Computed values

Crystal; Symmetry; Case; Theory; Cell volume per atom [Å3/atom]; measured
Tb4ZrAl15; R-3m; -; r2SCAN meta-GGA; 18.8; -
Ca2Cd3ZnO6; C2, no. 5; -; MACE-MPA-0 (machine-learned potential); 20.1; -
Bi3Ni4ScO12; P1; -; r2SCAN+U+rVV10; 11.1; -
Li2B4O7; I41cd; -; r2SCAN+D3; 8.7; volume = 8.85 Å³/atom (diffraction)
Fe5GeSi4; R-3m; -; r2SCAN meta-GGA; 10.4; -
C22H12Se2; P1, no. 1; -; rVV10; 10.7; -
Mg2Pt4B; Cmmm, no. 65; pressure: 3 GPa; HSE06 hybrid DFT; 14.6; -
Sr3Ca5Mn3Fe5O24; P1; -; r2SCAN+U; 10.9; -
Hf2Ta2Al3; P6/mmm, no. 191; -; r2SCAN meta-GGA; 17.7; -
ordered Hg0.5Cd0.5Se; P3m1, no. 156; -; MACE-MPA-0 (machine-learned potential); 30.7; -
CaZn7O8; P3m1, no. 156; +2.25% isotropic strain within the (10-10) plane; r2SCAN meta-GGA; 12.6; -
Ca2N2S; C2/c, no. 15; -; r2SCAN meta-GGA; 17.4; -
Heusler Pd2HfAl; Fm-3m; -; BLYP; 17.3; -
ZnCr4AsS4; P3m1, no. 156; -; r2SCAN meta-GGA; 17.1; -
FeNi6Pt; P4/mmm, no. 123; -; r2SCAN meta-GGA; 11.4; -
HfZn3AlGa2; C2/c; -; DFT (PBEsol); 17.5; -